DFT results

Task: estimate the r2SCAN result for tetragonal Pd6CuZn in No. 123.
Answer: CIELAB lightness L* 84, a* (CIELAB colour) 1, colour coordinate b* 1 and C* 2

Task: estimate the r²SCAN+rVV10 result for tetragonal Ag2AlSnSe4 in No. 82.
Answer: total spin magnetic moment with spin-orbit coupling 0.79 μB per formula unit

Q: What does r2SCAN give for rhombohedral Li3LuS3 in No. 148?
A: The CBM effective mass is 1.30 mₑ.

Task: estimate the r²SCAN+U result for tetragonal Sr3Cr2O6 in No. 139 (temperature: 600 K).
Answer: median free path of the heat carriers 7.9 nm, thermal-conductivity-weighted median phonon group velocity 3.2 km s⁻¹ and κ-weighted median phonon relaxation time 2.2 ps

Q: What does r2SCAN give for Ca3IrSn3 in C2/m?
A: The ρλ along the worst axis is 84.4 ×10⁻¹⁶ Ω m².

Q: What does r2SCAN give for the (100) surface plane of tetragonal Sc5NiPd4 in No. 123 (top layer NiPd4, then 5 Sc)?
A: The WF is 4.47 eV.

Task: estimate the r2SCAN result for Heusler Fe2TiSi.
Answer: K0 251 GPa

Q: What does r²SCAN+U+rVV10 give for monoclinic CuFeI2Cl2 in No. 5?
A: The Fe-site μ_spin magnitude (incl. SOC) is 3.72 μ_B.

Q: What does r²SCAN+rVV10 give for orthorhombic Fr2Rh3Se4 in No. 69?
A: The DOS effective mass md* of the conduction band is 6.2 mₑ, the Nc at 300 K is 3.9e+20 cm⁻³, the energy difference from the first conduction band to the next with the same spin is 0.13 eV, the effective mass of holes is 4.1 mₑ, the hole density-of-states effective mass is 4.1 mₑ and the effective density of states in the valence band at 300 K is 2e+20 cm⁻³.

Task: estimate the r2SCAN result for rhombohedral HgZn3(CO3)4 in No. 155.
Answer: Hg 5d orbital occupancy per atom 9.9, DOS-weighted average of E − E_VBM over occupied Hg 5d states -4.99 eV, Zn 3d orbital occupancy per atom 10, DOS-weighted average of E − E_VBM over occupied Zn 3d states -4.28 eV, C 2p orbital occupancy per atom 1.4 and DOS-weighted average of E − E_VBM over occupied C 2p states -6.55 eV

Q: What does HSE06 give for tetragonal LaVO4 (P = 3 GPa)?
A: The cell volume per atom is 14.7 Å^3/atom.
In the lab, LaVO4 (P21/c) at ambient pressure shows a volume of 13.90 Å³/atom (293 K, diffraction).

Q: What does r2SCAN give for neutral interstitial carbon (C(i)) in cubic MoZn3 in No. 221 (32-atom supercell, Zn-rich conditions)?
A: The energy of formation is 1.61 eV.

Task: estimate the r²SCAN+rVV10 result for triclinic C12OBr10 in No. 2.
Answer: hole effective mass at 7 degrees from the crystallographic a direction 2.7 mₑ, effective mass of holes in a direction inclined at 15° to [01−1] 9.5 mₑ and effective mass of holes in a direction inclined at 18° to [1−1−1] 16 mₑ

Q: What does r²SCAN+D3(BJ) give for tetragonal Ag2InBS4 in No. 82?
A: The CBM effective mass is 0.20 mₑ.

Q: What does r2SCAN give for tetragonal ScAgGa2 in No. 123?
A: The real part ε1 of the complex permittivity for 633 nm light is -5.5 and the absorptive part ε2 of the complex permittivity for 633 nm light is 20.

Task: estimate the HSE06 + spin-orbit coupling result for Hg0.375Zn0.625S/Ge on Ge(110).
Answer: valence band offset ΔEv (positive if lower in Ge) -1.522 eV, calculated energy gap of Hg0.375Zn0.625S 1.799 eV and calculated energy gap of Ge 0.716 eV

Q: What does r²SCAN+rVV10 shifted to the HSE06 gap give for monoclinic Na3Ce2ScSe6 in No. 12?
A: The threshold energy for direct absorption of 1 per micrometer is 3.03 eV, the calculated absorption onset energy minus bandgap is 0.33 eV, the threshold energy for direct absorption of 10 per micrometer is 5.01 eV, the α_direct at λ = 589 nm is 0.00 per μm and the ideal PCE at 0.5 μm absorber thickness (direct transitions only) is 3.2 %.

Q: What does r2SCAN give for monoclinic Sr3In2Si4 in No. 12?
A: The shear modulus G is 29.6 GPa, the Young's modulus (Y) is 74.0 GPa, the lateral contraction ratio ν is 0.25, the ρ_calc is 4.34 g cm⁻³, the bulk modulus (K) is 47.9 GPa and the elastic anisotropy (universal index) is 1.0.

Q: What does HSE06 give for a lanthanum substitutional on hafnium neighboring a tungsten substitutional on hafnium (La(Hf)–W(Hf)) in ordered Hf0.5Zr0.5O2 in No. 7 (ordered alloy) (remark: some electrons of La_Hf–W_Hf(-5) may be the host's own; La_Hf–W_Hf(-5) may not be converged; some electrons of W_Hf(-6) may be the host's own; W_Hf(-6) may not be converged; the host may rearrange around W_Hf(-6))?
A: The pair binding energy (Fermi energy at the conduction band edge, positive if bound) is -0.02 eV.

Task: estimate the SOGGA result for tetragonal Ti5S4 in No. 87.
Answer: E_f -1.41 eV atom⁻¹

Task: estimate the r2SCAN result for the (100) surface plane of cubic Nb6InSb in No. 200 (top layer Nb, then Nb2In).
Answer: WF 3.66 eV

Task: estimate the HSE06 + spin-orbit coupling result for holes in pyrite-type PtBi2.
Answer: maximum PF/τ at 300 K 6.9 ×10¹⁰ W/(m K² s), maximum PF/τ at 600 K 13 ×10¹⁰ W/(m K² s) and maximum PF/τ at 900 K 11 ×10¹⁰ W/(m K² s)

Q: What does r2SCAN give for tetragonal GdPaMn4Si4 in No. 123?
A: The Gd 5d orbital occupancy per atom is 2.3, the occupied Gd 5d band centre relative to EF is -2.85 eV, the Gd 4f orbital occupancy per atom is 7.1, the occupied Gd 4f band centre relative to EF is -5.16 eV, the Pa 6d orbital occupancy per atom is 3.5 and the occupied Pa 6d band centre relative to EF is -3.03 eV.

Q: What does LDA give for Mg2GeO4 in Fd-3m?
A: The CBM effective mass is 0.33 mₑ.